{"formula": "TiAu₂", "sg": "P4/nmm, tetragonal", "xc": "DFT (r2SCAN)", "volume [Å³ per atom]": 17.1, "experiment": "TiAu2 (I4/mmm): volume = 16.74 Å³/atom (diffraction)"}
{"formula": "F-43m InSb (110) on a P-4m2 AlInAs₂ (112) [zincblende (110)] substrate", "xc": "r2SCAN+rVV10", "work of separation [J/m²]": 0.658, "shortest distance across [Å]": 2.66, "interface dipole [eV]": -0.234}
{"formula": "NdCdGa", "sg": "P-62m, hexagonal", "xc": "DFT (r2SCAN)", "sunlight absorbed by an opaque piece [%]": 43, "daylight through a 10 nm film [%]": 15, "width of hyperbolic range [eV]": 0.00, "mean interband ε2 from 800 to 2500 nm": 35}
{"formula": "Li₇O₂Cl₃", "sg": "I4/mmm, tetragonal", "xc": "DFT (r2SCAN)", "density [g/cm³]": 2.076, "mean distance to the nearest neighbour [Å]": 2.074, "lattice constant a [Å]": 3.826, "lattice constant c [Å]": 20.43, "mean distance from the Cl site to its first shell of neighbours [Å]": 2.703}